Simulation summary

According to PBEsol+D3(BJ), NaInO₂ (R3̄m, no. 166) has an electron effective mass m* of 0.27 m_e. At the PBEsol level, scheelite-type PbWO₄ (I4₁/a, no. 88) shows an average ε∞ of 5.117, a static refractive index n(0) averaged over directions of 2.262 and a Δn (ne − no) of -0.073. Measurements on it find an electronic permittivity of 4.3 (single crystal, in the basal plane, 293 K, infrared reflectivity oscillator fit), a refractive index of 2.2 (at emission maximum, 420-425 nm) and a size of the birefringence of 0.08 (stolzite, at 589 nm). At the r2SCAN+U level, Rb₂VF₄ (I4/mmm, no. 139) shows a max. atomic moment of 2.27 μB, a spontaneous magnetization of 0.00 T and a FM stabilisation energy against the most favourable competing order of -22 meV per magnetic atom. According to PBE, PaRh₆As₄ (P6̄m2, no. 187) has a ΔEf of -0.60 eV atom⁻¹. According to r2SCAN, NaWAsO₆ (P312, no. 149) has a magnetization M of 0.00 μB/atom. According to r2SCAN, BaZrN₂ (P4/nmm, no. 129) has a splitting between the top two valence bands at the VBM of 0.00 eV, a smallest vertical gap to the next band up among states near the conduction band edge of 0.34 eV, a minimum energy spacing between the highest and second-highest valence bands near the band edge of 0.00 eV, an energy separation between the CBM and the opposite-spin conduction band edge of 0.00 eV and a splitting between the spin-up and spin-down valence band maxima of 0.00 eV. At the r2SCAN level, V₂Mo₂Os (R3̄m, no. 166) shows a magnetization M of 0.00 μB/atom. At the r2SCAN+rVV10 level, CsPbCl₃ (I4/mcm, no. 140) shows a mean atomic volume of 34.6 Å^3/atom. Experiment gives CsPbCl3 (Pm-3m) a volume of 35.22 Å³/atom (diffraction). According to r2SCAN, TmAgSi (P6̄2m, no. 189) has a theoretical density of 8.80 g/cc, an E_hull (compound itself excluded from the hull) of -41 meV atom⁻¹ and a total DOS at the Fermi energy of 0.13 per eV per atom. According to LDA (VWN), AuCu3-type ScIn₃ (Pm3̄m, no. 221) has a density of states N(E) averaged over approximately EF ± 0.2 eV of 0.478 states/eV per atom. According to HSE06, Tl₃SrInTe₃ (Fmm2, no. 42) has a theoretical bandgap energy of 0.33 eV. At the PBEsol level, AlB2-type ScB2 (P6/mmm) (+0.75% shear strain between [11-20] and [1-100]) shows an electrical resistivity at 300 K of 7.8 uOhm cm. When unstrained ScB2 (P6/mmm) is measured, the resistivity is 55 μΩ cm. At the r2SCAN+U (U by linear response) level, LiV₂F₆ (R3, no. 146) (element: V) shows an electronic band gap from r²SCAN with its own on-site U and no intersite V of 3.32 eV. According to r2SCAN+rVV10, CsCoSnO4 (Pmmn) has a theoretical density of 5.71 g/cc, an E_hull (compound itself excluded from the hull) of 7 meV atom⁻¹ and an atomization energy per atom of 4.65 eV atom⁻¹. At the r2SCAN+U level, Cr4Ge2O9 (C2) shows a ΔEf of -1.89 eV atom⁻¹. At the PBEsol level, NiSi₂ (Fm3̄m, no. 225) (+3% shear strain between [001] and [110]) shows a lowest Γ-point phonon frequency excluding acoustic modes (imaginary reported as negative) of 297.1 cm-1, an electron-phonon coupling constant λ of 0.280 and an electron mean free path λ (300 K) of 13.15 nm. At the r2SCAN level, EuPtCd₂ (Cmcm, no. 63) shows a shear modulus G of 26 GPa and an elastic modulus (E) of 69 GPa. According to r2SCAN, SrZn₂Ga₂ (I4/mmm, no. 139) has a theoretical density of 5.91 g/cc, an E_hull (compound itself excluded from the hull) of -4 meV atom⁻¹, an atomization energy per atom of 2.50 eV atom⁻¹ and a total DOS at the Fermi energy of 0.31 per eV per atom. At the r2SCAN level, B2 RuAl (Pm-3m) (-1% biaxial strain in the (001) plane) shows a density of states N(E) averaged over approximately EF ± 0.2 eV of 0.732 states/eV per atom, an average Fermi velocity of 5.925 10⁵ m/s, a direction-averaged Drude plasma frequency of 8.120 eV, an unscreened plasma energy in the basal plane of 8.105 eV, a Drude plasma energy ħω_p along the c axis of 8.150 eV and a mean ρ0 × λ over crystal directions of 5.518 10⁻¹⁶ Ω m². According to r2SCAN, Na₂PdC₂ (P3̄m1, no. 164) has a theoretical bandgap energy of 1.02 eV. Measurements on it find a smallest direct gap of 2.09 eV (powder, diffuse reflectance). At the r2SCAN+rVV10 level, LuIn₃ (Pm3̄m, no. 221) (remark: doubtful) shows an average Fermi velocity of 7.378 10⁵ m/s. According to r2SCAN, cubic BAs (+3% biaxial strain in the (001) plane, other dimensions held) has a theoretical min. direct gap of 3.064 eV. In the lab, unstrained BAs (zinc blende, F-43m) shows a smallest direct gap of 4.12 eV (300 K, spectroscopic ellipsometry). According to PBEsol, Y2PI2 (P-3m1) has a square-wire resistivity ρ (w = 8 nm, T = 300 K) of 36.4 uOhm cm. According to PBE, VS (I4₁md, no. 109) has a theoretical density of 5.21 g/cc, an E_hull (compound itself excluded from the hull) of 88 meV atom⁻¹, an atomization energy per atom of 5.11 eV atom⁻¹ and a total DOS at the Fermi energy of 0.91 per eV per atom. In the lab, VS (phase not stated) shows a density of 4.89 g/cm³.